Formula & Space group & System & Theory & Remark & Result & expt. \\
\hline
fergusonite NbO$_4$Y & - & - & HSE & - & E$_f$ -3.30 eV per atom & - \\
alpha-Sn & Fd-3m, #227 & - & r²SCAN & - & lattice constant a 6.568 Å; ρ 5.566 g/cm^3; mean nearest-neighbor separation 2.844 Å; shortest Sn–neighbor distance in the first coordination shell 2.844 Å; longest Sn–X distance (X = first-shell neighbor) 2.844 Å & a = 6.49 Å (α (grey, cubic)), density = 5770 kg/m³ (grey, 298 K) \\
AgAu$_5$I$_6$ & C2/m, #12 & - & HSE06+D3 & - & E$_f$ -0.02 eV per atom & - \\
GdBiF6 & Amm2 & - & r²SCAN & - & E$_f$ -3.49 eV per atom & - \\
BeHfF6 & P1 & - & rev-vdW-DF2 & - & ρ 5.52 g/cm^3; energy relative to the most stable decomposition products 73 meV per atom & - \\
F$_2$OPb$_2$ & P4$_2$/nmc, #137 & - & r²SCAN+rVV10 & - & mean refractive index change per unit pressure 24.69 10⁻³ per GPa; maximum stress-optic coefficient 11.7 per TPa; maximum M$_2$ (longitudinal acoustic mode) 27.93 10⁻¹⁵ s³/kg; maximum n⁷p²/(ρv) for Brillouin scattering 391.2 10⁻⁹ m² s/kg & - \\
SnF4 & I4/mmm & - & r²SCAN+rVV10 & - & atomic volume 12.7 A^3/atom & volume = 13.01 Å³/atom (diffraction) \\
Al$_2$PSb & P-4m2, #115 & - & GGA-PBE & - & S-wave velocity of the polycrystalline material 3.270 km/s; Debye temperature from elastic constants 369.3 K & - \\
La2NiZrO6 & P21/c & - & GGA-PBE & - & ρ 6.50 g/cm^3; energy relative to the most stable decomposition products 75 meV per atom; E$_{coh}$ 6.68 eV per atom & - \\
AlAs$_2$Ga & P3m1, #156 & at 8 GPa & GGA-PBEsol & doubtful & c-axis component of the lattice thermal conductivity tensor at 300 K 23.20 W m-1 K-1 & Al0.5Ga0.5As (alloy, F-43m) at ambient pressure: thermal conductivity = 11 W/(m K) (alloy) \\
half-Heusler RhSbZr & - & - & r²SCAN, of the electrons alone, at long wavelengths & - & optical anisotropy Δn 0.000; refractive index 3.878 & - \\
Ba$_2$I$_6$Sr & P-62m, #189 & - & r²SCAN+rVV10 & - & net magnetization 0.00 μB per atom & - \\
BiBr$_3$ & C2/m, #12 & - & HSE & - & calculated smallest direct gap 3.50 eV & - \\
Sr7W4O19 & C2 & - & r²SCAN & - & total (electronic + ionic) dielectric constant 39.3 & - \\
BSiW$_2$ & P-6m2, #187 & - & GGA-PBEsol & - & softest optical mode frequency at q = 0 (negative if unstable) 149.3 cm-1; ρ$_{ab}$ (phonon-limited, 300 K) 47.62 μΩ-cm; c-axis ρ$_e$-ph at 300 K 27.27 μΩ-cm; EPC constant λ 0.795; electronic mean free path at T = 300 K 2.899 nm & - \\
AlZr$_3$ & P6$_3$/mmc, #194 & - & GGA-PBEsol & - & atomic volume 20.4 A^3/atom & AlZr3 (Pm-3m): volume = 21.18 Å³/atom (diffraction) \\
GeP & - & nanosheet & GGA-PBEsol & - & electron affinity 4.14 eV & - \\
AsBGaSb & R3m, #160 & +2.4% biaxial strain in the (0001) plane & r²SCAN & - & softest optical mode frequency at q = 0 (negative if unstable) 78.84 cm-1 & - \\
Ag & Fm-3m, #225 & +1.5% biaxial strain in the (001) plane, other dimensions held & WC & doubtful & density of states N(E) averaged over approximately E$_F$ ± 0.2 eV 0.270 states/eV per atom & - \\
antiperovskite CInTi$_3$ & Pm-3m, #221 & - & GGA-PBEsol & - & ρ 6.065 g/cm^3; mean nearest-neighbor separation 2.273 Å; lattice constant a 4.199 Å; avg. NN distance at the In site (12 neighbors) 2.969 Å & a = 4.207 Å (perovskite, carbon content approximate) \\
FeNi$_3$ & P6$_3$/mmc, #194 & - & GGA-PBE & - & atomic volume 11.1 A^3/atom & FeNi3 (Pm-3m): volume = 11.14 Å³/atom (diffraction) \\
NiAs-type FeSb & P6$_3$/mmc, #194 & - & r²SCAN & - & ρ 7.99 g/cm^3; E$_{coh}$ 3.52 eV per atom; N(E$_F$) 0.511 per eV per atom & density = 8.05 g/cm³ (hexagonal, X-ray diffraction) \\
hcp Lu & - & - & r²SCAN & - & density of states N(E) averaged over approximately E$_F$ ± 0.2 eV 1.638 states/eV per atom; average band velocity magnitude at E$_F$ 3.052 10⁵ m/s; isotropic shear modulus μ (Hill approximation) 30.03 GPa; aggregate Young's modulus Y (VRH) 74.19 GPa; elastic stiffness constant C$_{11}$ 92.71 GPa; elastic stiffness constant C$_{12}$ 33.10 GPa & shear modulus = 27.2 GPa (hcp), Young's modulus = 68.4 GPa (hcp), C11 = 86.2 GPa (295 K, measured values compiled by Hearmon), C12 = 32 GPa (hcp, single crystal, 300 K) \\
Fe$_2$MoO$_4$ & P4$_1$22, #91 & - & r²SCAN+U & - & E$_f$ -1.71 eV per atom & - \\
C & Fd-3m & - & GFN1-xTB (tight binding) & - & directional harmonic mean hole mass ⟨1/m$_h$*⟩⁻¹ 0.427 m0 & hole mass = 1.1 m_e (diamond, 300 K) \\
AsNb$_3$P$_2$ & Cm, #8 & Cm order with 42% unlike pairs & GGA-PBEsol & - & density of states N(E) averaged over approximately E$_F$ ± 0.4 eV 0.269 states/eV per atom & - \\
Na$_2$P$_2$S$_6$Tl$_2$ & C2/m, #12 & - & r²SCAN+rVV10 & - & atomic volume 25.2 A^3/atom & - \\
NbW$_2$ & P-3m1, #164 & on the lattice of W2Mo & GGA-PBEsol & - & mean nearest-neighbor separation 2.722 Å; avg. NN distance at the Nb site (8 neighbors) 2.726 Å & - \\
TiHfC2 & P4/mmm & - & DFT-LDA & - & E$_f$ -0.96 eV per atom & - \\
Y4Fe3IrSi4 & P-4m2 & - & r²SCAN & - & maximum atomic magnetic moment μ$_{max}$ 2.45 Bohr magnetons; saturation magnetisation μ_0M_s 0.00 T; absolute value of the spin polarization at E$_F$ 0.0 %; E(lowest non-FM order) − E(FM) -26 meV per magnetic atom & - \\
NiO$_6$Si$_2$Sr & C2/c, #15 & - & r²SCAN+U & - & E$_f$ -2.87 eV per atom & - \\
Ba2CaBiO6 & R-3 & - & GGA-PBE & - & calculated E$_{gap}$ 0.00 eV & - \\